Simulation summary

Formula & Symmetry & System & Functional & Remark & Result & experiment \\
\hline
RuAl2 & I4/mmm & - & DFT (r2SCAN) & - & elastic modulus C44 183.8 GPa; Poisson's ratio νH in the Hill approximation 0.202; polycrystalline longitudinal sound velocity 7.668 km/s; vt (polycrystal) 4.685 km/s; Debye temperature from elastic constants 643.6 K & RuAl2 (orthorhombic TiSi2 type, Fddd): Debye temperature 520 K (ceramic, from elastic constants, ultrasonic pulse echo) \\
SrGd2O4 & Fd-3m & - & DFT (r2SCAN) & - & antiferromagnetic transition temperature 0.56 K; magnetic transition temperature from mean-field theory (MFT) 8.6 K; paramagnetic Curie temperature θp -25 K; total magnon bandwidth W_mag 1.2 meV & SrGd2O4 (orthorhombic, Pnma): Néel temperature 2.8 K, Curie-Weiss temperature -6 K \\
MoMn2As2 & C2/m & - & r²SCAN+rVV10 & - & E_form -0.34 eV per atom & - \\
La2Rh2Pd & Immm & - & DFT (r2SCAN) & - & imaginary part of the dielectric constant due to interband transitions at 0.5 eV 54; imaginary part of the dielectric constant due to interband transitions at 0.75 eV 50; imaginary part of the dielectric constant due to interband transitions at 1 eV 33; imaginary part of the dielectric constant due to interband transitions at 1.25 eV 20; imaginary part of the dielectric constant due to interband transitions at 1.5 eV 21; imaginary part of the dielectric constant due to interband transitions at 2 eV 26 & - \\
La6Fe9Al5 & I4/mcm & - & DFT (r2SCAN) & - & density of states at the Fermi level 0.87 per eV per atom & - \\
Na3SeO4H & P-43m & - & MACE-MPA-0 (machine-learned potential) & without LO-TO splitting & top zone-centre optical mode 785 cm-1 & - \\
La2Pd3Ag6 & P-62m & - & DFT (r2SCAN) & - & La 5d partial density of states at the Fermi level per eV per La atom 0.57; La 4f partial density of states at the Fermi level per eV per La atom 0.089; Pd 4d partial density of states at the Fermi level per eV per Pd atom 0.15; Ag 4d partial density of states at the Fermi level per eV per Ag atom 0.039 & - \\
Au6InSn & Pmmm & - & DFT (LDA) & - & electronic DOS in a window of about ±0.4 eV centered on the Fermi energy 0.333 states/eV per atom & - \\
Sr2Ir2In & C2/c & 193Ir Mössbauer spectroscopy & DFT (r2SCAN) & - & iridium isomer shift referenced to metallic iridium 1.44 mm/s & - \\
K4TlBr5 & I4/m & - & r²SCAN+rVV10 & - & average partial charge on potassium by Bader partitioning 0.84 e; average partial charge on thallium by Bader partitioning 0.66 e; average partial charge on bromine by Bader partitioning -0.80 e & - \\
neodymium metaborate (NdB3O6) & C2/c & - & DFT (r2SCAN) & - & average partial charge on neodymium by Bader partitioning 2.34 e; average partial charge on boron by Bader partitioning 2.44 e; average partial charge on oxygen by Bader partitioning -1.61 e & - \\
Sc3MoO6 & R-3 & - & r²SCAN+U (on a learned potential's structures, which DFT didn't relax again where its forces were small, with any size correction from that potential's own relaxations) & here with no correction for the supercell's size & O vacancy migration barrier along the lowest-energy path 1.27 eV & - \\
ScAlSi & P-62m & - & DFT (r2SCAN) & - & Re(ε) at 633 nm 4.9; Im(ε) at 633 nm 28 & - \\
barium zirconium selenide (BaZrSe3) & Pnma & - & r²SCAN+rVV10 shifted to the HSE06 gap & - & index of refraction along a at a wavelength of 589 nm 3.16; refractive index along the b axis at 589 nm 3.68; refractive index for 589 nm light polarised parallel to the c-axis 3.23 & - \\
RbAlSi & P4/nmm & - & DFT (r2SCAN) & - & n(Rb 4p) per atom summed over filled states 6.0; occupied Rb 4p band center relative to the Fermi level -12.61 eV; n(Al 3p) per atom summed over filled states 1.9; occupied Al 3p band center relative to the Fermi level -4.32 eV; n(Si 3p) per atom summed over filled states 3.4; occupied Si 3p band center relative to the Fermi level -2.13 eV & - \\
Y3LuSb2Te2 & Cm & - & DFT (r2SCAN) & - & electronic DOS in a window of about ±0.4 eV centered on the Fermi energy 0.396 states/eV per atom; max. Γ phonon freq. (computed cell) 176.6 cm-1; mixing energy relative to Y2SbTe and Lu2SbTe in the R-3m structure 0.170 meV/atom & - \\
CoRu3Ga & Cm & - & DFT (r2SCAN) & - & largest atomic magnetic moment 1.55 μB; magnetization 0.10 T; absolute spin polarisation at the Fermi level 19 %; energy change from FM to the most stable non-FM ordering -12 meV per magnetic atom & - \\
chalcopyrite CuBS2 & - & +1.5% axial strain in the [001] direction & hybrid DFT (HSE06) & - & theoretical Eg^dir 2.890 eV & unstrained CuBS2 (I-42d): band gap 3.61 eV (powder, UV-Vis diffuse reflectance) \\
Ti4ZnSnN2 & P-6m2 & - & DFT (r2SCAN) & - & color coordinate L* 78; CIE 1976 a* coordinate 1; b* coordinate in CIELAB colour space 4; C* value in CIELAB color space 4 & - \\
Ra2CuO2Cl & R-3m & - & BSE on r²SCAN & - & X-ray linear dichroism (XLD) at the oxygen K edge 1.39 Mb; Bethe-Salpeter exciton binding energy Eb of the first O 1s absorption peak 1.2 eV & - \\
Sn2Ge5Si & P3m1 & -3% uniaxial strain along [0001] & AM05 & - & average volume per atom 25.2 Å³/atom & - \\
Zr3AlC (001) surface & Cmcm & terminated by Zr over C & DFT (r2SCAN) & - & vacuum work function 3.53 eV & - \\
Zr5W2 & R-3m & - & PET-MAD-S 1.6 (machine-learned potential) & without LO-TO splitting & top zone-centre optical mode 186 cm-1 & - \\
Sc5PdPt2 & Pbam & - & DFT (r2SCAN) & - & principal EFG component Vzz at the Pd site -15.5 ×10²¹ V/m²; η of the EFG at Pd 0.45; absolute value of eQV_zz/h at the palladium nucleus 247 MHz; highest ν_NQR(Pd) 71.4 MHz & - \\
SrCaIrGa & R3m & - & r²SCAN+rVV10 & - & DOS(EF) (with SOC) 0.61 per eV per atom & - \\
germanium monoxide (GeO) & Pca21 & at T = 300 K & r²SCAN+rVV10 & - & lattice thermal conductivity κL of an individual 100 nm crystallite along the a axis 6.2 W/(m K); single-grain lattice thermal conductivity κl (b axis, 100 nm grain) 1.7 W/(m K); lattice thermal conductivity κL of an individual 100 nm crystallite along the c axis 12 W/(m K) & - \\
Y2ScZr & P4mm & - & DFT (r2SCAN) & - & dNN(Sc–Zr) 3.18 Å; dNN(Y–Zr) 3.39 Å; nearest-neighbour Y–Y distance 3.40 Å & - \\
Tl4Br3F2 & C2/m & - & r²SCAN+rVV10 & - & average Bader volume per Tl atom 28.0 Å3; average Bader volume per Br atom 35.1 Å3; average Bader volume per F atom 15.2 Å3 & - \\
NbSbF10 (001) surface & P-1 & terminated by F over F and F, from the bulk band edges & hybrid DFT (HSE06) & - & surface electron affinity χ 4.90 eV & - \\
MgGa2GeN4 & I-42m & at 300 K & DFT (r2SCAN) & - & upper cut-off frequency enclosing 50% of the integrated spectral thermal conductivity κ(ω) for 100 nm grains 133 cm-1; upper cut-off frequency enclosing 90% of the integrated spectral thermal conductivity κ(ω) for 100 nm grains 241 cm-1 & - \\
Ag2SnGeS4 & Ama2 & - & r²SCAN shifted to the HSE06 gap & - & long-wavelength refractive index 2.73; clamped-ion dielectric permittivity ε(∞) 7.46; refractive index at 589 nm 3.04; Δn (long-wavelength limit) 0.114; optical anisotropy Δn (589 nm) 0.224; lowest photon energy with direct absorption coefficient α_dir ≥ 1 μm⁻¹ 2.39 eV & - \\
ZnIn2SnP4 & I-42m & p-type carriers & HSE06 with spin–orbit coupling & - & thermoelectric power (TEP) at 600 K with doping of 1e+18 per cubic centimetre 614 μV K⁻¹; thermoelectric power (TEP) at 600 K with doping of 1e+19 per cubic centimetre 417 μV K⁻¹; thermoelectric power (TEP) at 600 K with doping of 1e+20 per cubic centimetre 232 μV K⁻¹; thermoelectric power (TEP) at 600 K with doping of 1e+21 per cubic centimetre 84 μV K⁻¹ & - \\